Crystal; Space group; System; Theory; Remark; Result; measured
Sc3As2S; Immm, No. 71; -; MS-PBEl; doubtful: it includes the strain energy of another functional's geometry; ΔHf -1.61 eV per atom; -
beta-SrNH; -; point defect C_N, in the growth that favours it most; r2SCAN with HSE06 band edges; -; "charge-state +2 formation energy (EF at the VB maximum) 0.73 eV; charge-state 0 formation energy (EF at the VB maximum) 3.28 eV; charge-state -1 formation energy (EF at the VB maximum) 5.00 eV"; -
Mo3TaSe6Te2; P3m1, No. 156; -; LDA; -; "DOS within ~0.4 eV of EF 0.280 states/eV per atom; maximum local spin moment 0.000 μ_B"; -
InBiBa2Se5; Cmc21, No. 36; point defect Bi_Ba, site 4a at 0 0.11 0; HSE; further charges may be stable; "(+1/0) thermodynamic transition level above the valence band edge 1.78 eV; donor ionization energy (+1/0) 0.00 eV"; -
Rh2ErB2C; I4/mmm, No. 139; -; r²SCAN; -; "real permittivity ε′ at 633 nm 2.3; imaginary permittivity ε″ at 633 nm 18"; -
PdCu2Cr; P4/mmm, No. 123; -; r²SCAN; -; lowest zone-center optical phonon frequency (negative if imaginary) 148.8 cm⁻¹; -
Tl3IBr2; P-3m1, No. 164; -; HSE; -; "calculated direct band gap 2.64 eV; calculated E_gap with SO coupling 2.33 eV; calculated minimum direct band gap with spin-orbit coupling 2.33 eV"; -
WNiO4; P2/c, No. 13; -1% biaxial strain in the (010) plane; r²SCAN; -; "maximum local spin moment 1.660 μ_B; median of the optical transition energies 5.810 eV; strain energy per atom 2.173 meV per atom; direction-averaged in-plane stress σip (positive for tension) -3.041 GPa"; WNiO4 (P2/c): ordered moment = 2.25 μB (for Ni, by neutron diffraction, on a single crystal)
Al10RhCuNi8; I4/mmm, No. 139; -; r²SCAN; -; "cell length a 4.062 Å; cell parameter along the c axis 29.10 Å; density 6.265 g cm⁻³; average nearest-neighbor distance 2.483 Å; min. Ni–1NN distance 2.469 Å; longest Ni bond length in the first coordination shell 2.493 Å"; -
Co3Fe2Ni2; Cm, No. 8; -; GGA-PBEsol; -; "DOS within ~0.4 eV of EF 1.295 states/eV per atom; electron spin polarization in an energy window around EF -32.31 %; maximum local spin moment 2.352 μ_B"; -
CdCeCsSe3; Cmcm, No. 63; -; PBE0; -; atomic volume 34.4 Å³ per atom; volume = 32.91 Å³/atom (153 K, diffraction)
La3CuAu2; Cmmm; -; r²SCAN; -; "ħω_p (intraband, unscreened) 4.96 eV; minimum principal-axis bare plasma energy ħω_p,min 4.76 eV; lowest bulk plasmon energy 11.09 eV; quasi-static Q_LSPR (−ε1/ε2) at 633 nm 0.18; solar absorptance at zero transmittance 39 %; light transmittance τv of a 10 nm layer 31 %"; -
NbCsB2O6; Pmn21, No. 31; point defect Ba_Cs; r2SCAN with HSE06 band edges; further charges may be stable; "number of unpaired electrons in the +1 charge state 0.00; number of unpaired electrons in the 0 charge state 1"; -
Ba3GeO; Pnma; -; r2SCAN+rVV10 and r2SCAN; -; orientationally averaged clamped-ion permittivity 14.06; -
Al2Ge2O7; C2/m, No. 12; -; HSE; -; "density 4.406 g cm⁻³; average nearest-neighbor distance 1.767 Å; cell length a 5.947 Å; unit-cell parameter b 8.305 Å; cell parameter along the c axis 4.854 Å; lattice angle β of the conventional cell 101.9 degrees"; -
SnMgCu2Se4; Pmn21, No. 31; -; HSE; -; calculated electronic band gap 1.02 eV; -
RuSc2GeSi; C2/m, No. 12; -; r²SCAN; -; "number of electrons in occupied 3d states per Sc atom 1.8; normalized first moment of the occupied Sc 3d projected density of states about EF -2.05 eV; number of electrons in occupied 4d states per Ru atom 7.5; normalized first moment of the occupied Ru 4d projected density of states about EF -2.68 eV; number of electrons in occupied 4s states per Ge atom 1.4; normalized first moment of the occupied Ge 4s projected density of states about EF -8.98 eV"; -
NbTiCAs; P63mc, No. 186; -; r²SCAN; -; "Ti-site Vzz 0.63 ×10²¹ V/m²; asymmetry parameter of the electric field gradient at Ti 0.00; absolute value of the nuclear quadrupole coupling constant of titanium 3.78 MHz; highest nuclear quadrupole resonance frequency of titanium 0.811 MHz; Nb-site Vzz -0.83 ×10²¹ V/m²; asymmetry parameter of the electric field gradient at Nb 0.00"; -
Cu5SnSb; P4/mmm; -; HSE; doubtful: it relaxed to a cell whose proportions differ from the given one's by over 8%; lowest zone-center optical phonon frequency (negative if imaginary) 61.71 cm⁻¹; -
CrTa2B2; P4/mbm, No. 127; point defect Mn_Cr, 1 in 6; HSE; -; substitutional energy 0.60 eV; -
InAl3P3Sb; Pmm2; -; SG4; -; lowest zone-center optical phonon frequency (negative if imaginary) 57.25 cm⁻¹; -
HfAu5; C2/m; -; r²SCAN; -; elastic stiffness C46 -15.4 GPa; -
Bi2Se2S; Pnma; (100) surface; r2SCAN+rVV10; -; surface ionisation energy 5.57 eV; -
HgAg4Ge2S7; Cc, No. 9; point defect V_S, site 4a at 0.39 0.19 0.61; DD-RSH-CAM; further charges may be stable; "(+2/0) thermodynamic transition level above the valence band edge 0.77 eV; (+2/0) thermodynamic transition level below the conduction band edge 1.26 eV"; -